ordered Al₀.₂₅Ga₀.₇₅Sb (P4̄3m) / GGA-PBEsol / isotropically averaged linear thermal expansion coefficient (TEC) at 300 K 5.802 ×10⁻⁶ K⁻¹ / heat-capacity-weighted average of the mode Grüneisen parameters at 300 K 0.675 / C_p(300 K) 47.22 J/(mol K) / standard entropy at 298.15 K 74.66 J/(mol K)
KLiTe (P4/nmm) / GGA-PBEsol / isotropically averaged linear thermal expansion coefficient (TEC) at 300 K 28.45 ×10⁻⁶ K⁻¹ / heat-capacity-weighted average of the mode Grüneisen parameters at 300 K 1.351 / C_p(300 K) 72.81 J/(mol K) / standard entropy at 298.15 K 113.97 J/(mol K)
sphalerite ZnSe, under 3 GPa / PET-OMAD-S (machine-learned potential) / isotropically averaged linear thermal expansion coefficient (TEC) at 300 K 4.856 ×10⁻⁶ K⁻¹ / heat-capacity-weighted average of the mode Grüneisen parameters at 300 K 0.608 / C_p(300 K) 47.10 J/(mol K) / standard entropy at 298.15 K 71.32 J/(mol K) [experimental value: ZnSe (F-43m) at ambient pressure: linear thermal expansion coefficient = 7.8 10⁻⁶/K (300 K, handbook value), Grüneisen parameter = 0.75 (high-temperature value, thermal expansion), heat capacity = 49 J/(mol K) (polycrystal, CVD), standard entropy = 16.8 cal/(mol K) (298 K)]
LuZr₂B₆ (R3̄m) / GGA-PBEsol / isotropically averaged linear thermal expansion coefficient (TEC) at 300 K 5.031 ×10⁻⁶ K⁻¹ / heat-capacity-weighted average of the mode Grüneisen parameters at 300 K 1.304 / C_p(300 K) 149.31 J/(mol K) / standard entropy at 298.15 K 118.17 J/(mol K)
body-centered cubic Nb, under 6 GPa / GGA-PBEsol / isotropically averaged linear thermal expansion coefficient (TEC) at 300 K 6.380 ×10⁻⁶ K⁻¹ / heat-capacity-weighted average of the mode Grüneisen parameters at 300 K 1.613 / C_p(300 K) 24.88 J/(mol K) / standard entropy at 298.15 K 34.29 J/(mol K) [experimental value: Nb (Im-3m) at ambient pressure: Grüneisen parameter = 1.59 (298 K, ultrasonic bulk modulus with handbook expansion and heat capacity), heat capacity = 25.3 J/(mol K) (annealed); Nb (bcc, Im-3m) at ambient pressure: linear thermal expansion coefficient = 7.1 10⁻⁶/K (291 to 373 K), standard entropy = 36.5 J/(mol K) (298 K, uncertain)]
B1 HfC / PET-OMAD-S (machine-learned potential) / isotropically averaged linear thermal expansion coefficient (TEC) at 300 K 6.632 ×10⁻⁶ K⁻¹ / heat-capacity-weighted average of the mode Grüneisen parameters at 300 K 1.740 / C_p(300 K) 38.74 J/(mol K) / standard entropy at 298.15 K 41.60 J/(mol K) [experimental value: linear thermal expansion coefficient = 6.3 10⁻⁶/K (polycrystal, 298 to 1273 K), heat capacity = 34.4 J/(mol K) (298.15 K), standard entropy = 40.1 J/(mol K) (298 K)]
SrCa (P4/mmm) / GGA-PBEsol / isotropically averaged linear thermal expansion coefficient (TEC) at 300 K 21.17 ×10⁻⁶ K⁻¹ / heat-capacity-weighted average of the mode Grüneisen parameters at 300 K 1.021 / C_p(300 K) 51.76 J/(mol K) / standard entropy at 298.15 K 96.86 J/(mol K)
Ag (Fm3̄m) / PET-OMAD-S (machine-learned potential) / isotropically averaged linear thermal expansion coefficient (TEC) at 300 K 17.03 ×10⁻⁶ K⁻¹ / heat-capacity-weighted average of the mode Grüneisen parameters at 300 K 2.369 / C_p(300 K) 25.12 J/(mol K) / standard entropy at 298.15 K 40.74 J/(mol K) [experimental value: linear thermal expansion coefficient = 20 10⁻⁶/K (approximate), Grüneisen parameter = 2.4 (close-packed), heat capacity = 25.3 J/(mol K) (fcc, 293 K), standard entropy = 10.2 cal/(mol K) (fcc)]
AlB2-type TiB₂ / PET-OMAD-S (machine-learned potential) / isotropically averaged linear thermal expansion coefficient (TEC) at 300 K 5.521 ×10⁻⁶ K⁻¹ / heat-capacity-weighted average of the mode Grüneisen parameters at 300 K 1.361 / C_p(300 K) 44.37 J/(mol K) / standard entropy at 298.15 K 27.645 J/(mol K) [experimental value: linear thermal expansion coefficient = 8.1 10⁻⁶/K (commercial ceramic), heat capacity = 44.3 J/(mol K) (298 K), standard entropy = 28.45 J/(mol K) (298 K)]
ZrZn (Pm-3m) / GGA-PBEsol / isotropically averaged linear thermal expansion coefficient (TEC) at 300 K 9.355 ×10⁻⁶ K⁻¹ / heat-capacity-weighted average of the mode Grüneisen parameters at 300 K 1.489 / C_p(300 K) 48.74 J/(mol K) / standard entropy at 298.15 K 72.10 J/(mol K)
ilmenite-type MgGeO₃ (R3̄) / PET-OMAD-S (machine-learned potential) / isotropically averaged linear thermal expansion coefficient (TEC) at 300 K 7.378 ×10⁻⁶ K⁻¹ / linear thermal expansivity normal to the c-axis at 300 K 7.387 ×10⁻⁶ K⁻¹ / c-axis coefficient of thermal expansion (CTE) at 300 K 7.358 ×10⁻⁶ K⁻¹ / heat-capacity-weighted average of the mode Grüneisen parameters at 300 K 1.240 / C_p(300 K) 90.75 J/(mol K) / standard entropy at 298.15 K 72.20 J/(mol K) [experimental value: linear thermal expansion coefficient = 7.77 10⁻⁶/K (333 K, X-ray powder diffraction), linear thermal expansion coefficient = 6.84 10⁻⁶/K (in the basal plane, 315 K, X-ray powder diffraction); MgGeO3 (phase not stated): standard entropy = 70.5 J/(mol K) (298 K)]
zinc-blende ZnS (F4̄3m) / GGA-PBEsol / isotropically averaged linear thermal expansion coefficient (TEC) at 300 K 6.415 ×10⁻⁶ K⁻¹ / heat-capacity-weighted average of the mode Grüneisen parameters at 300 K 0.784 / C_p(300 K) 45.16 J/(mol K) / standard entropy at 298.15 K 58.76 J/(mol K) [experimental value: linear thermal expansion coefficient = 6.36 10⁻⁶/K (zincblende, 300 K), Grüneisen parameter = -0.14 (zincblende, low-temperature limit, from thermal expansion), heat capacity = 11 cal/(mol K) (sphalerite, 298 K), standard entropy = 57.5 J/(mol K) (sphalerite, 298 K)]
rock-salt SrO, under 6 GPa / GGA-PBEsol / isotropically averaged linear thermal expansion coefficient (TEC) at 300 K 8.982 ×10⁻⁶ K⁻¹ / heat-capacity-weighted average of the mode Grüneisen parameters at 300 K 1.419 / C_p(300 K) 44.60 J/(mol K) / standard entropy at 298.15 K 51.04 J/(mol K) [experimental value: SrO (Fm-3m) at ambient pressure: heat capacity = 10.8 cal/(mol K) (298 K), standard entropy = 54.4 J/(mol K) (298 K); SrO (NaCl type, Fm-3m): linear thermal expansion coefficient = 13.7 10⁻⁶/K (mean coefficient on heating, labelled alpha-1000); SrO (rock salt, Fm-3m) at ambient pressure: Grüneisen parameter = 1.733 (296 K, thermodynamic, from expansion, bulk modulus and heat capacity)]
L12 PtAu₃ / PET-OMAD-S (machine-learned potential) / isotropically averaged linear thermal expansion coefficient (TEC) at 300 K 12.96 ×10⁻⁶ K⁻¹ / heat-capacity-weighted average of the mode Grüneisen parameters at 300 K 2.942 / C_p(300 K) 100.96 J/(mol K) / standard entropy at 298.15 K 179.52 J/(mol K)
NaH (Fm-3m) / PET-OMAD-S (machine-learned potential) (remark: doubtful) / isotropically averaged linear thermal expansion coefficient (TEC) at 300 K 46.40 ×10⁻⁶ K⁻¹ / heat-capacity-weighted average of the mode Grüneisen parameters at 300 K 1.465 / C_p(300 K) 36.72 J/(mol K) / standard entropy at 298.15 K 39.30 J/(mol K) [experimental value: linear thermal expansion coefficient = 64 10⁻⁶/K (295 K, quoted from Handbook of Physical Quantities), heat capacity = 36.4 J/(mol K) (298.15 K, evaluated compilation), standard entropy = 40 J/(mol K) (cubic, 298 K)]
zinc-blende InSb (F4̄3m), under 2 GPa / GGA-PBEsol / isotropically averaged linear thermal expansion coefficient (TEC) at 300 K 2.469 ×10⁻⁶ K⁻¹ / heat-capacity-weighted average of the mode Grüneisen parameters at 300 K 0.321 / C_p(300 K) 48.22 J/(mol K) / standard entropy at 298.15 K 88.00 J/(mol K) [experimental value: InSb (F-43m) at ambient pressure: linear thermal expansion coefficient = 4.9 10⁻⁶/K (293 to 333 K), Grüneisen parameter = 0.5 (298 K), heat capacity = 49.5 J/(mol K) (298.15 K), standard entropy = 86.2 J/(mol K) (298.15 K, evaluated compilation)]
zinc-blende ZnTe / GGA-PBEsol / isotropically averaged linear thermal expansion coefficient (TEC) at 300 K 8.212 ×10⁻⁶ K⁻¹ / heat-capacity-weighted average of the mode Grüneisen parameters at 300 K 0.875 / C_p(300 K) 48.38 J/(mol K) / standard entropy at 298.15 K 81.76 J/(mol K) [experimental value: linear thermal expansion coefficient = 8.2 10⁻⁶/K (300 K), Grüneisen parameter = 0.07 (zincblende, low-temperature limit, from thermal expansion), heat capacity = 11.9 cal/(mol K), standard entropy = 77.8 J/(mol K) (zincblende, 298 K)]
ScAl3N4 (Pm-3m) / DFT-LDA / isotropically averaged linear thermal expansion coefficient (TEC) at 300 K 8.281 ×10⁻⁶ K⁻¹ / heat-capacity-weighted average of the mode Grüneisen parameters at 300 K 1.966 / C_p(300 K) 141.76 J/(mol K) / standard entropy at 298.15 K 103.12 J/(mol K)
KH (Fm3̄m) / GGA-PBEsol (remark: doubtful) / isotropically averaged linear thermal expansion coefficient (TEC) at 300 K 36.32 ×10⁻⁶ K⁻¹ / heat-capacity-weighted average of the mode Grüneisen parameters at 300 K 1.136 / C_p(300 K) 39.18 J/(mol K) / standard entropy at 298.15 K 50.34 J/(mol K) [experimental value: linear thermal expansion coefficient = 31.9 10⁻⁶/K (295 to 543 K, in situ synchrotron powder XRD), heat capacity = 37.91 J/(mol K)]
rock-salt AgBr (Fm3̄m) / GGA-PBEsol / isotropically averaged linear thermal expansion coefficient (TEC) at 300 K 28.20 ×10⁻⁶ K⁻¹ / heat-capacity-weighted average of the mode Grüneisen parameters at 300 K 2.491 / C_p(300 K) 52.32 J/(mol K) / standard entropy at 298.15 K 103.54 J/(mol K) [experimental value: linear thermal expansion coefficient = 34.8 10⁻⁶/K, Grüneisen parameter = 2.28 (expansion), heat capacity = 52.38 J/(mol K) (cubic), standard entropy = 107.1 J/(mol K) (298.15 K, evaluated compilation)]
L12 CuPd₃ / PET-OMAD-S (machine-learned potential) / isotropically averaged linear thermal expansion coefficient (TEC) at 300 K 12.38 ×10⁻⁶ K⁻¹ / heat-capacity-weighted average of the mode Grüneisen parameters at 300 K 2.341 / C_p(300 K) 97.44 J/(mol K) / standard entropy at 298.15 K 137.92 J/(mol K)
fcc Cu / PET-OMAD-S (machine-learned potential) / isotropically averaged linear thermal expansion coefficient (TEC) at 300 K 15.73 ×10⁻⁶ K⁻¹ / heat-capacity-weighted average of the mode Grüneisen parameters at 300 K 2.082 / C_p(300 K) 24.20 J/(mol K) / standard entropy at 298.15 K 31.74 J/(mol K) [experimental value: linear thermal expansion coefficient = 17 10⁻⁶/K (cubic, 298 K), Grüneisen parameter = 1.96 (fcc), heat capacity = 24.5 J/(mol K) (solid), standard entropy = 33.17 J/(mol K) (298 K)]
rock-salt ZrC, under 4 GPa / GGA-PBEsol / isotropically averaged linear thermal expansion coefficient (TEC) at 300 K 4.915 ×10⁻⁶ K⁻¹ / heat-capacity-weighted average of the mode Grüneisen parameters at 300 K 1.511 / C_p(300 K) 37.46 J/(mol K) / standard entropy at 298.15 K 32.12 J/(mol K) [experimental value: ZrC (Fm-3m) at ambient pressure: linear thermal expansion coefficient = 6.93 10⁻⁶/K (293 to 1273 K, push-rod dilatometry), heat capacity = 9 cal/(mol K) (single crystal, 298.15 K); ZrC (cubic, Fm-3m) at ambient pressure: standard entropy = 33.3 J/(mol K) (298 K)]
CsCl-type RhAl / DFT-LDA / isotropically averaged linear thermal expansion coefficient (TEC) at 300 K 8.299 ×10⁻⁶ K⁻¹ / heat-capacity-weighted average of the mode Grüneisen parameters at 300 K 1.966 / C_p(300 K) 45.22 J/(mol K) / standard entropy at 298.15 K 49.40 J/(mol K)
hexagonal close-packed Li / GGA-PBEsol / isotropically averaged linear thermal expansion coefficient (TEC) at 300 K 34.25 ×10⁻⁶ K⁻¹ / linear thermal expansivity normal to the c-axis at 300 K 31.16 ×10⁻⁶ K⁻¹ / c-axis coefficient of thermal expansion (CTE) at 300 K 40.45 ×10⁻⁶ K⁻¹ / heat-capacity-weighted average of the mode Grüneisen parameters at 300 K 0.748 / C_p(300 K) 23.40 J/(mol K) / standard entropy at 298.15 K 26.73 J/(mol K) [experimental value: Li (Im-3m): linear thermal expansion coefficient = 46 10⁻⁶/K (298 K, CRC Handbook value), Grüneisen parameter = 0.95 (295 K, from measured thermal expansion and compressibility); Li (bcc, Im-3m): linear thermal expansion coefficient = 46 10⁻⁶/K (300 K), linear thermal expansion coefficient = 45 10⁻⁶/K (295 K), heat capacity = 24.77 J/(mol K) (293.15 K), standard entropy = 28 J/(mol K) (298 K)]
rock-salt NaBr / GGA-PBE / isotropically averaged linear thermal expansion coefficient (TEC) at 300 K 44.07 ×10⁻⁶ K⁻¹ / heat-capacity-weighted average of the mode Grüneisen parameters at 300 K 1.772 / C_p(300 K) 52.16 J/(mol K) / standard entropy at 298.15 K 88.72 J/(mol K) [experimental value: linear thermal expansion coefficient = 41.9 10⁻⁶/K (NaCl structure, 300 K, dilatometer), Grüneisen parameter = 1.72 (NaCl structure, 298 K, thermal expansion data), heat capacity = 50.8 J/(mol K) (275.63 K), standard entropy = 87 J/(mol K) (cubic, 298 K)]
SiC₇ (P4̄3m) / PET-OMAD-S (machine-learned potential) / isotropically averaged linear thermal expansion coefficient (TEC) at 300 K 1.996 ×10⁻⁶ K⁻¹ / heat-capacity-weighted average of the mode Grüneisen parameters at 300 K 0.865 / C_p(300 K) 76.368 J/(mol K) / standard entropy at 298.15 K 36.336 J/(mol K)
rutile GeO2 (P42/mnm) / GGA-PBEsol / isotropically averaged linear thermal expansion coefficient (TEC) at 300 K 5.603 ×10⁻⁶ K⁻¹ / heat-capacity-weighted average of the mode Grüneisen parameters at 300 K 1.226 / C_p(300 K) 52.35 J/(mol K) / standard entropy at 298.15 K 42.30 J/(mol K) [experimental value: linear thermal expansion coefficient = 4.51 10⁻⁶/K (tetragonal, 300 K, directional average), Grüneisen parameter = 1.166 (rutile, 293 K, thermal, from Hill average bulk modulus, ultrasonic pulse), heat capacity = 50.166 J/(mol K) (tetragonal, 298 K), standard entropy = 39.71 J/(mol K) (tetragonal, 298 K)]
IrPt (P4/mmm) / GGA-PBE / isotropically averaged linear thermal expansion coefficient (TEC) at 300 K 8.188 ×10⁻⁶ K⁻¹ / heat-capacity-weighted average of the mode Grüneisen parameters at 300 K 2.636 / C_p(300 K) 51.28 J/(mol K) / standard entropy at 298.15 K 79.44 J/(mol K)
zinc-blende BN, under 20 GPa / PET-OMAD-S (machine-learned potential) / isotropically averaged linear thermal expansion coefficient (TEC) at 300 K 1.495 ×10⁻⁶ K⁻¹ / heat-capacity-weighted average of the mode Grüneisen parameters at 300 K 0.854 / C_p(300 K) 15.688 J/(mol K) / standard entropy at 298.15 K 6.616 J/(mol K) [experimental value: BN (c-BN (zincblende), F-43m) at ambient pressure: heat capacity = 16.03 J/(mol K) (300 K); BN (phase not stated) at ambient pressure: standard entropy = 14.79 J/(mol K) (298 K); BN (zinc blende, F-43m) at ambient pressure: linear thermal expansion coefficient = 1.2 10⁻⁶/K (300 K)]
Li₄Zn₄AsP₃ (P4̄3m) / PET-OMAD-S (machine-learned potential) / isotropically averaged linear thermal expansion coefficient (TEC) at 300 K 15.68 ×10⁻⁶ K⁻¹ / heat-capacity-weighted average of the mode Grüneisen parameters at 300 K 1.308 / C_p(300 K) 268.3 J/(mol K) / standard entropy at 298.15 K 311.8 J/(mol K)
Ba₂Mg₄SbAs₃ (Cm) / PET-OMAD-S (machine-learned potential) / isotropically averaged linear thermal expansion coefficient (TEC) at 300 K 14.60 ×10⁻⁶ K⁻¹ / heat-capacity-weighted average of the mode Grüneisen parameters at 300 K 1.323 / C_p(300 K) 240.8 J/(mol K) / standard entropy at 298.15 K 363.7 J/(mol K)